V₄Ru₅Cu (space group P4/mmm) was studied in DFT (r2SCAN), where its ΔE_hull equals 33 meV atom⁻¹, its energy of cohesion equals 5.67 eV/atom, its DOS at EF equals 0.64 per eV per atom, its band value of the electronic specific heat coefficient equals 15.1 mJ/(mol K²) and its density ρ equals 9.70 g/cm3.
Within DFT (r2SCAN), Sr2Pt4AgSn3 (space group P-4m2) is found to have a ΔE_hull of 41 meV atom⁻¹, an energy of cohesion of 4.64 eV/atom, a DOS at EF of 0.44 per eV per atom, a band value of the electronic specific heat coefficient of 10.5 mJ/(mol K²), a density ρ of 10.34 g/cm3 and an E_form (SOC) of -0.714 eV/atom.
Within DFT (r2SCAN), Co₂Ni₇Pt₂ (space group C2/m) is found to have a ΔE_hull of 35 meV atom⁻¹, an energy of cohesion of 4.89 eV/atom, a DOS at EF of 1.06 per eV per atom, a band value of the electronic specific heat coefficient of 27.5 mJ/(mol K²), a density ρ of 12.01 g/cm3 and an E_form (SOC) of -0.040 eV/atom.
InAlS₂ (space group C2/m) was studied in r2SCAN+rVV10, where its ΔE_hull equals 61 meV atom⁻¹, its energy of cohesion equals 4.08 eV/atom, its DOS at EF equals 0.02 per eV per atom, its band value of the electronic specific heat coefficient equals 0.20 mJ/(mol K²) and its density ρ equals 3.44 g/cm3.
LiPu₃Br₈ (space group R3̄m) was studied in r2SCAN+rVV10, where its ΔE_hull equals 36 meV atom⁻¹, its energy of cohesion equals 3.89 eV/atom, its DOS at EF equals 0.47 per eV per atom, its band value of the electronic specific heat coefficient equals 13.3 mJ/(mol K²), its density ρ equals 5.88 g/cm3 and its E_form (SOC) equals -1.779 eV/atom.
Y2ScRhAl3Si2 (space group Amm2) was studied in DFT (r2SCAN), where its ΔE_hull equals 7 meV atom⁻¹, its energy of cohesion equals 5.10 eV/atom, its DOS at EF equals 0.28 per eV per atom, its band value of the electronic specific heat coefficient equals 5.94 mJ/(mol K²) and its density ρ equals 4.61 g/cm3.
CaCoNb2N4 (space group Cmcm) was studied in DFT (r2SCAN), where its ΔE_hull equals 46 meV atom⁻¹, its energy of cohesion equals 5.90 eV/atom, its DOS at EF equals 0.10 per eV per atom, its band value of the electronic specific heat coefficient equals 2.00 mJ/(mol K²) and its density ρ equals 6.31 g/cm3.
AgCu₃Pd₄O₁₂ (space group Im3̄) was studied in DFT (r2SCAN), where its ΔE_hull equals 58 meV atom⁻¹, its energy of cohesion equals 3.74 eV/atom, its DOS at EF equals 0.33 per eV per atom, its band value of the electronic specific heat coefficient equals 15.6 mJ/(mol K²) and its density ρ equals 7.38 g/cm3.
Within DFT (r2SCAN), V3Mn5 (space group Cmmm) is found to have a ΔE_hull of 5 meV atom⁻¹, an energy of cohesion of 3.94 eV/atom, a DOS at EF of 0.33 per eV per atom, a band value of the electronic specific heat coefficient of 6.24 mJ/(mol K²) and a density ρ of 6.41 g/cm3.
Within DFT (r2SCAN), BaHfAu₂Ga₂ (space group P6̄m2) is found to have a ΔE_hull of 0.0 meV atom⁻¹, an energy of cohesion of 4.16 eV/atom, a DOS at EF of 0.53 per eV per atom, a band value of the electronic specific heat coefficient of 7.56 mJ/(mol K²), a density ρ of 10.3 g/cm3 and an E_form (SOC) of -0.697 eV/atom.
Within DFT (r2SCAN), V₂NiCu (space group P4/mmm) is found to have a ΔE_hull of 95 meV atom⁻¹, an energy of cohesion of 4.51 eV/atom, a DOS at EF of 0.83 per eV per atom, a band value of the electronic specific heat coefficient of 7.84 mJ/(mol K²) and a density ρ of 7.69 g/cm3.
ScMnRh2 (space group P4/mmm) was studied in DFT (r2SCAN), where its ΔE_hull equals 43 meV atom⁻¹, its energy of cohesion equals 5.29 eV/atom, its DOS at EF equals 0.36 per eV per atom, its band value of the electronic specific heat coefficient equals 3.36 mJ/(mol K²) and its density ρ equals 8.30 g/cm3.
Within DFT (r2SCAN), Rh₅In₄Ga (space group P4/mmm) is found to have a ΔE_hull of 6 meV atom⁻¹, an energy of cohesion of 4.52 eV/atom, a DOS at EF of 0.29 per eV per atom, a band value of the electronic specific heat coefficient of 6.9 mJ/(mol K²) and a density ρ of 10.92 g/cm3.
LaRh3SnB (space group Cmcm) was studied in DFT (r2SCAN), where its ΔE_hull equals 86 meV atom⁻¹, its energy of cohesion equals 5.62 eV/atom, its DOS at EF equals 0.36 per eV per atom, its band value of the electronic specific heat coefficient equals 5.10 mJ/(mol K²), its density ρ equals 8.63 g/cm3 and its E_form (SOC) equals -0.668 eV/atom.
NiPd₅Au₆ (space group Immm) was studied in DFT (r2SCAN), where its ΔE_hull equals 42 meV atom⁻¹, its energy of cohesion equals 3.87 eV/atom, its DOS at EF equals 0.48 per eV per atom, its band value of the electronic specific heat coefficient equals 13.6 mJ/(mol K²), its density ρ equals 15.41 g/cm3 and its E_form (SOC) equals -0.070 eV/atom.
Within DFT (r2SCAN), SrPd2As2 (space group P4/mmm) is found to have a ΔE_hull of 18 meV atom⁻¹, an energy of cohesion of 3.97 eV/atom, a DOS at EF of 0.26 per eV per atom, a band value of the electronic specific heat coefficient of 3.05 mJ/(mol K²) and a density ρ of 7.39 g/cm3. Measurements on SrPd2As2 (I4/mmm) find a Sommerfeld coefficient of 6.45 mJ/(mol K²) (at low temperatures, from the normal-state heat capacity, on a single crystal).